First-principles data

Within r2SCAN, La₂MgCu₃Ge₄ (P4̄m2, no. 115) is found to have a La 5d orbital occupancy per atom of 2.3, a La 5d-band center vs. EF (occupied states) of -2.67 eV, a La 4f orbital occupancy per atom of 0.2, a La 4f-band center vs. EF (occupied states) of -1.70 eV, a Cu 3d orbital occupancy per atom of 9.7 and a Cu 3d-band center vs. EF (occupied states) of -3.38 eV. C₆H₁₂K₂MnN₈O₁₆ (P1̄, no. 2) was studied in r2SCAN+U+rVV10, where its C11 equals 36.5 GPa, its C12 equals 19.9 GPa, its C13 equals 20.3 GPa, its C22 equals 83.9 GPa, its C23 equals 23.8 GPa and its C33 equals 39.8 GPa. Within HSE06 + SOC, holes in the valence band of ordered MgSe₀.₇₅S₀.₂₅ (Pm3̄m, no. 221) is found to have a (S²σ/τ)_max at T = 300 K of 12 ×10¹⁰ W/(m K² s), a (S²σ/τ)_max at T = 600 K of 41 ×10¹⁰ W/(m K² s) and a (S²σ/τ)_max at T = 900 K of 79 ×10¹⁰ W/(m K² s). Within r2SCAN+rVV10, the zinc-blende gallium monoarsenide (110) surface is found to have a surface energy per unit area of 0.9 J/m^2. In experiments on it, the surface energy is 0.73 J/m² (single crystal, (110) face, indentation bend fracture). Within r2SCAN, antimony-121 Mössbauer spectra of Ti₈BiSb₂ (C2/m, no. 12) is found to have a Sb Mössbauer shift δ (w.r.t. InSb) of 1.94 mm/s, an electric quadrupole interaction parameter eQV_zz for antimony of -2.01 mm/s, an antimony electric field gradient (Vzz) of 4.58 ×10²¹ V/m² and an EFG asymmetry parameter η at the Sb site of 0.26. Within HSEsol, WRh₃ (I4/mmm, no. 139) is found to have an atomic volume of 14 Å³/atom. In experiments on WRh3 (P63/mmc), the volume is 14.00 Å³/atom (diffraction). rhombohedral trinickel disulphide was studied in MS2, where its formation enthalpy equals -0.3 eV per atom. Experiment gives it a formation enthalpy of -47.5 kcal/mol, or -0.412 eV/atom (298 K, H2-H2S equilibrium). Y₃Mg₃RhPd₂ (P6̄2m, no. 189) was studied in r2SCAN, where its atomic volume equals 21 Å³/atom. chalcopyrite lithium gallium ditelluride was studied in HSE06 with spin-orbit coupling where it matters, averaged at 300 K, over all directions, where its ⟨mh*⟩ (HSE06) equals 0.52 m0. Pb2OF2 (P42/nmc) was studied in r2SCAN, where its bulk modulus equals 33 GPa. Sr₄Pt₃Zn (Pmm2, no. 25) was studied in r2SCAN, where its total DOS at the Fermi energy calculated with SOC equals 0.41 per eV per atom. NiCu₄ (I4/m, no. 87) (-1.2% (001) biaxial strain) was studied in r2SCAN, where its lowest zone-center optical phonon frequency (negative if imaginary) equals 171.7 cm⁻¹. Within r2SCAN + SOC, n-type carriers in HfGa₂ (I4₁/amd, no. 141) (remark: The undoped crystal's own electrons and holes change the coefficient by 10 μV/K or more up to 10²¹ per cm³ at 300 K, up to 10²¹ at 600 K and up to 10²¹ at 900 K, and the second set's often at heavier doping and lower temperature too. Those values, of which some even have their sign reversed, hang on the overlap, and on giving electrons and holes the same relaxation time. HSE06 gives these bands no gap) is found to have a thermoelectric power at 600 K and a carrier density of 1e+21 cm⁻³ of 9 μV/K. CaZn₃F₈ (Cm, no. 8) was studied in r2SCAN, where its formation enthalpy equals -2.9 eV per atom. Within r2SCAN, Ta₃Pt₄C (P4mm, no. 99) is found to have a net spin moment of 0.0 μ_B/atom. Within HSE06+D3, LiYI₂Br₂ (P2/m, no. 10) is found to have a ΔH_mix relative to LiYI₄ (P2/m) and LiYBr₄ (P2/m) of 2.990 meV atom⁻¹.